First-principles data

## AlIn₅P₄As₂ in No. 156, +2.4% biaxial strain in the (0001) plane
evGW0@r2SCAN results
calculated E_g (direct): 1.131 eV

## chalcopyrite copper aluminium diselenide, +2.25% uniaxial strain along [110], other dimensions held
LC-ωPBE results
calculated E_g (direct): 7.065 eV
strain energy per atom: 4.175 meV per atom
uniaxial stress σ (positive in tension): 2.761 GPa
experiment: unstrained CuAlSe2 (I-42d): band gap 2.67 eV (295 K)